DFT results

Q: What does DFT (r2SCAN) give for Cu5AgP (P4/mmm)?
A: The a is 3.860 Å, the lattice parameter c is 6.211 Å, the calculated density is 8.191 g/cm³, the mean nearest-neighbor separation is 2.416 Å, the d_min(Cu–first shell) is 2.324 Å and the maximum distance from Cu to its first-shell neighbors is 3.105 Å.

Q: What does DFT (r2SCAN) give for RuCo2CuAl4 (C2/m)?
A: The a is 5.579 Å, the cell parameter along the b axis is 5.577 Å and the lattice parameter c is 6.857 Å.

Measurements on Cu3Se2 (umangite, tetragonal, P-421m) at ambient pressure find a density of 6.604 g/cm³ (298 K, natural mineral).
Q: What does DFT (r2SCAN) give for Cu3Se2 (R32) (at p = 12 GPa)?
A: The a is 6.050 Å, the lattice parameter c is 7.086 Å, the calculated density is 7.731 g/cm³, the mean nearest-neighbor separation is 2.377 Å, the d_min(Cu–first shell) is 2.377 Å and the maximum distance from Cu to its first-shell neighbors is 2.552 Å.

Task: estimate the DFT (r2SCAN) result for Zn4S3Se (P-4m2) (at 4 GPa).
Answer: a 3.800 Å, lattice parameter c 10.73 Å, calculated density 4.679 g/cm³, mean nearest-neighbor separation 2.315 Å, d_min(S–first shell) 2.304 Å and maximum distance from S to its first-shell neighbors 2.306 Å

Q: What does DFT (r2SCAN) give for a sodium atom occupying a strontium lattice site in Sr2AgAuO4 (C2/m) (substituted fraction x = 1/6)?
A: The a is 7.217 Å, the lattice parameter c is 3.617 Å, the average distance from the dopant site to its 6 nearest neighbors is 2.553 Å and the relative change in volume per atom is -2.281 %.

Q: What does revTPSS give for Cs2CO3 (P21/c)?
A: The a is 6.192 Å, the cell parameter along the b axis is 10.463 Å, the lattice parameter c is 8.205 Å and the lattice angle β is 95.05 deg.

Q: What does DFT-PBEsol give for CaFeSb2 (P4/nmm)?
A: The a is 4.268 Å, the lattice parameter c is 9.953 Å, the calculated density is 6.217 g/cm³, the mean nearest-neighbor separation is 2.825 Å, the d_min(Ca–first shell) is 3.220 Å and the maximum distance from Ca to its first-shell neighbors is 3.284 Å.

Experimentally, NaFeO2 (Pna21) has a = 5.672, b = 7.136, c = 5.377 Å (diffraction, on the paper's own axes).
Q: What does revPBE give for NaFeO2 (Pna21)?
A: The a is 5.792 Å, the cell parameter along the b axis is 7.164 Å and the lattice parameter c is 5.524 Å.